Computed values

Within HSE06, Ag3Ni [Pm-3m] (remark: without LO-TO splitting) is found to have a maximum zone-center phonon frequency (no LO-TO splitting) of 185 cm^-1.
Within r²SCAN+rVV10, MnSr2SbSe5 [Cmc21] is found to have a band center ε_4p − EF of occupied Se states of -2.31 eV.
Within HSE06, In2ScYN4 [I-4m2] ((001)-plane biaxial strain: +3%) is found to have a calculated E_gap of 2.2 eV.
Within r2SCAN, Au6HfMg [C2/m] is found to have a calculated band gap with SOC of 0.00 eV.
Within r2SCAN, AlNiCa [Pnma] is found to have an imaginary part of the dielectric constant due to interband transitions at 3 eV of 8.1 and an imaginary part of the dielectric constant due to interband transitions at 5 eV of 3.4.
Within HSE06, CrB-type YGe is found to have a calculated E_gap of 0.0 eV. In experiments on it, the band gap is 0 eV (metallic, no gap).
Within r2SCAN, Ag3PtY4 [Pmm2] is found to have a Drude plasma frequency of 3.55 eV, a Fermi velocity vF (rms) of 4.15 ×10⁵ m/s, a ρλ of 17.2 ×10⁻¹⁶ Ω m², a smallest intraband plasma frequency of 2.74 eV, a highest plasma frequency ωp in any direction of 4.06 eV and a ρ × λ (best axis) of 13.3 ×10⁻¹⁶ Ω m².
Within PET-OMat-S (machine-learned potential), InTlCu2Se4 [P2221] (SL with (m, n) = (2, 2)) is found to have a Hill shear modulus of 19.25 GPa, an E_VRH of 51.16 GPa, a Poisson's ratio νH in the Hill approximation of 0.329, an isotropic aggregate VP of 3.521 km s⁻¹, a transverse wave speed cT in a polycrystalline solid of 1.777 km s⁻¹ and a Debye temperature from elastic wave velocities of 200.3 K.
Within r²SCAN+rVV10, Eu3US6 [R-3] is found to have a Eu-site μ_spin magnitude (incl. SOC) of 6.54 μB, a U-site μ_spin magnitude (incl. SOC) of 1.19 μB and a spin contribution to the total magnetic moment with SOC of 20.86 μB per formula unit.
Sn2MgSb2 [P63/mmc] was studied in r²SCAN+rVV10, where its ΔEf equals -0.1 eV per atom.
An Ir-on-Ti substitution in a-Ti33.33O66.67 (at.%) (site average) was studied in HSE06 (remark: this method missed its lab check; a learned potential made the glass), where its +1 → 0 charge transition level above the valence band top, atoms fixed in the relaxed structure of charge state +1 equals 2.97 eV, its vertical charge transition level below the CBM, charge +1 to 0 equals 1.27 eV, its 0 → +1 charge transition level above the valence band top, atoms fixed in the relaxed structure of charge state 0 equals 0.98 eV, its vertical charge transition level below the CBM, charge 0 to +1 equals 3.26 eV, its 0 → -1 charge transition level above the valence band top, atoms fixed in the relaxed structure of charge state 0 equals 3.17 eV and its vertical charge transition level below the CBM, charge 0 to -1 equals 1.07 eV.
Within r2SCAN, HgBaP2O7 [P-1] is found to have an effective mass of holes at 3° to the bc-plane normal of 0.93 m₀ and an effective hole mass 3° away from the [011] direction of 13 m₀.
Within PBEsol, CaMo2O5 [P21/m] is found to have a theoretical density of 5.084 g/cm³, an average distance from each atom to its closest neighbor of 1.939 angstrom, an a-axis lattice constant of 5.237 angstrom, a length of lattice vector b of 3.306 angstrom, a unit-cell edge length c of 11.77 angstrom and a conventional-cell β of 90.03 °.
Within r²SCAN+rVV10, In2O3 [Pbcn] is found to have a ΔEf of -1.9 eV per atom. When In2O3 (Ia-3) is measured, the formation enthalpy is -925.8 kJ/mol (298 K, Kubaschewski thermochemical tables).
ZrCaO3 [R-3c] was studied in LDA, where its calculated E_gap equals 3.8 eV.
Sm2BaTe4 [Pnma] was studied in r²SCAN+rVV10, where its energy separation ΔE to the next valence band equals 0.12 eV.
A vacancy on the S sublattice in ZnMgS2 [P-4m2] was studied in r²SCAN with HSE06 band edges (remark: further charges may be stable), where its (2+/0) level relative to the valence band maximum equals 2.02 eV, its (2+/0) level's depth below the conduction band minimum equals 1.79 eV, its (0/-) level relative to the valence band maximum equals 3.45 eV and its (0/-) level's depth below the conduction band minimum equals 0.36 eV.
Holes in Sn2TiO4 [P42/mbc] was studied in r²SCAN with spin–orbit coupling (remark: The undoped crystal's own electrons and holes change the coefficient by 10 μV/K or more up to 10¹⁸ per cm³ at 900 K, and the second set's often at heavier doping and lower temperature too. Those values hang on the gap, and on giving electrons and holes the same relaxation time. r2SCAN usually makes a gap too narrow), where its thermopower S with 1e+18 carriers/cm³ at 900 K equals 677 μV/K, its thermopower S with 1e+19 carriers/cm³ at 900 K equals 538 μV/K, its thermopower S with 1e+20 carriers/cm³ at 900 K equals 341 μV/K and its thermopower S with 1e+21 carriers/cm³ at 900 K equals 150 μV/K.
Within M05, In2PbBr2I2 [C2/m] is found to have a calculated smallest direct gap of 3.103 eV.
Within r²SCAN+U shifted to the HSE06 gap, Sr3Fe2CmO8 [Amm2] is found to have a calculated E_onset − Eg of 0.17 eV, a direct optical absorption onset E_onset at 10 μm⁻¹ of 1.26 eV and an ideal solar conversion efficiency of a 0.5 micron thick PV cell without phonon-assisted absorption of 26.8 %.
Within Stillinger-Weber (force field), CdZn5Se3Te3 [P3m1] is found to have a lowest zone-centre optic mode frequency (negative when imaginary) of 30.63 cm^-1.
A Zr-on-Sc substitution in In4Sc2O9 [P-3c1] (optimal growth conditions for forming the defect) was studied in r²SCAN with HSE06 band edges (remark: further charges may be stable), where its formation energy E_f of the defect with charge +1 for a Fermi level at the top of the valence band equals -3.04 eV and its formation energy E_f of the defect with charge 0 for a Fermi level at the top of the valence band equals 0.95 eV.
Within r2SCAN, NbBaSbO6 [P-31c] (300 K) is found to have a third-order force as a percentage of the second-order force for classical thermal displacements of 14, a percentage contribution of four-phonon processes to the scattering of heat-carrying phonons of 8 and a coherence contribution to lattice thermal conductivity in percent of 8.
Within r²SCAN+rVV10, ZrO2(100) (polar orthorhombic hafnia type) covered by Re(0001) (remark: this method failed a lab check: a work of adhesion's change between two substrates) is found to have an ideal work of separation of 1.79 J/m², an effective work of adhesion min(W_sep, 2γ_metal) of 1.79 J/m² and a wetting angle θ of 116 °.
Within r²SCAN+rVV10, InLa2Sb4 [P-4m2] is found to have a ΔEf of -0.9 eV per atom.
Within PBEsol, GaAlCu2Br8 [C2] is found to have a mean bond length at the Ga site for 4-fold coordination of 2.358 angstrom and a mean bond length at the Al site for 4-fold coordination of 2.326 angstrom.
Within r²SCAN+rVV10, the (14-50) facet of Pd4Zr3 [R-3] is found to have a surface energy of 1.8 J/m².
The (1 1 0) facet of Hf5C4N [I4/m] (film 10.3 angstroms in thickness) was studied in r2SCAN, where its surface energy equals 2.9 J/m².
Al4BP5 [R3m] was studied in DD-PBE0, where its calculated E_gap equals 1.9 eV.
Holes in pyrochlore AgSbO3 was studied in r²SCAN with spin–orbit coupling (remark: The undoped crystal's own electrons and holes change the coefficient by 10 μV/K or more up to 10¹⁸ per cm³ at 600 K and up to 10¹⁹ at 900 K, and the second set's often at heavier doping and lower temperature too. Those values, of which some even have their sign reversed, hang on the gap, and on giving electrons and holes the same relaxation time. r2SCAN usually makes a gap too narrow. HSE06 gives these bands a gap of 2.00 eV; The holes are so heavy that they may hop rather than move in bands, which the calculation assumes), where its peak relaxation-time-normalized power factor at room temperature equals 16 ×10¹⁰ W/(m K² s), its peak relaxation-time-normalized power factor at 600 K equals 23 ×10¹⁰ W/(m K² s) and its peak relaxation-time-normalized power factor at 900 K equals 24 ×10¹⁰ W/(m K² s).
An In-on-Pb substitution in scrutinyite (PbO2) (1 out of 8) was studied in r2SCAN, where its net μ_spin per cell equals 1.041 μB and its highest spin moment of any atom equals 0.473 μB.
TiOS [P21/m] was studied in r²SCAN+rVV10 shifted to the HSE06 gap, where its calculated E_onset − Eg equals 0.04 eV, its α at 589 nm (direct transitions only) equals 9.1 per μm and its ideal solar conversion efficiency of a 0.5 micron thick PV cell without phonon-assisted absorption equals 29.5 %.